Computed values

La4Co3O9 in Pnma; r2SCAN+U; V/N: 13.8 Å^3/atom
4H-BaMnO2; r2SCAN+U shifted to the HSE06 gap; refractive index n_a at 589 nm: 2.09; index of refraction for b-polarized light (589 nm): 2.17; refractive index n in the crystallographic c direction at λ = 589 nm: 2.15
CdBeS2 in Pna21, V_Cd; r2SCAN with HSE06 band edges (remark: further charges may be stable); number of singly occupied orbitals in the +2 charge state: 0.00; number of singly occupied orbitals in the -1 charge state: 1; number of singly occupied orbitals in the -2 charge state: 0.00
Ba2ZnBi2 in Ibam, V_Ba, defect formation energy minimized over growth conditions; r2SCAN+rVV10 with HSE06 band edges; defect formation energy at the valence band maximum (q = 0): 1.67 eV; defect formation energy at the valence band maximum (q = -1): 1.68 eV; defect formation energy at the valence band maximum (q = -2): 1.73 eV
SrGaSbO5 in C2/c, holes; r2SCAN + SOC; maximum PF/τ at 300 K: 14 ×10¹⁰ W/(m K² s); maximum PF/τ at 600 K: 19 ×10¹⁰ W/(m K² s); maximum PF/τ at 900 K: 21 ×10¹⁰ W/(m K² s)
alpha-ZnP2O6 in C2/c; r2SCAN+rVV10; E_f: -2.26 eV per atom; vs experiment: ZnP2O6 (phase not stated): formation enthalpy -497.9 kcal/mol, or -2.399 eV/atom (single crystal, 298.15 K)
BaPd2Ga in R-3m; r2SCAN meta-GGA; elastic stiffness C11: 102 GPa; elastic stiffness C12: 56.8 GPa; elastic stiffness C13: 35.7 GPa; elastic stiffness C33: 83.3 GPa; elastic stiffness C44: 14.0 GPa; elastic stiffness C14: 2.4 GPa
Pt2GeO6 in C2/m; r2SCAN+rVV10; 2p orbital population per O atom (occupied states): 4.8; centroid of the occupied O 2p PDOS (E_VBM = 0): -4.02 eV
Pb2ZrTiO6 (lead zirconate titanate 50/50) in R3m, W_Pb, 3a (0, 0, 0.5); DD-RSH-CAM; 0–0 transition energy for hole capture starting from charge state +3: 2.42 eV; Franck-Condon shift d_FC for capture of a hole by a center of charge +3: 1.10 eV; mean phonon energy of the q → q + 1 hole-capture transition with q = +3: 74 meV; lower bound on the Huang–Rhys factor S for hole capture in charge state +3: 14.8; classical activation barrier to radiationless hole capture at a centre of charge +3: 0.39 eV; emission peak energy for radiative hole capture in charge state +3: 1.32 eV
Sr2BN2F in Pnma, F_N, 4c site at fractional coordinates (0.32, 0.25, 0.73), growth optimized for forming this defect; r2SCAN with HSE06 band edges (remark: further charges may be stable); defect formation energy at the valence band maximum (q = +2): 0.04 eV; defect formation energy at the valence band maximum (q = +1): 1.01 eV; defect formation energy at the valence band maximum (q = 0): 1.71 eV
defect chalcopyrite cadmium indium telluride in I-4; HSE06 hybrid DFT; theoretical E_gap: 1.67 eV; vs experiment: band gap 1.26 eV
RbK(OH)2 in I4/m; r2SCAN+rVV10; total magnetic moment per atom: 0.00 Bohr magnetons per atom
BaSi in Cmcm; HSE06 + SOC; thermoelectric power of the undoped crystal at 300 K with density-of-states scattering: 32 uV/K; thermoelectric power of the undoped crystal at 600 K with density-of-states scattering: 48 uV/K; thermoelectric power of the undoped crystal at 900 K with density-of-states scattering: 49 uV/K
Zr3Pt3ZnAl2 in Amm2, (010) face, 12.2 Å thick film; HSEsol+SOC; theoretical E_gap: 0.00 eV
C8H6ClFO3 in P21; r2SCAN+rVV10; 3p orbital population per Cl atom (occupied states): 5.1; centroid of the occupied Cl 3p PDOS (E_VBM = 0): -2.80 eV; 2p orbital population per F atom (occupied states): 5.2; centroid of the occupied F 2p PDOS (E_VBM = 0): -5.46 eV
amorphous InGaZnO4, O vacancy; HSE06 hybrid DFT (remark: this method failed its lab check; a learned potential made the glass; only 2 of 12 sites gave a value); standard deviation of the thermodynamic transition level ε(0/-2) with respect to the VBM, over sites: 0.11 eV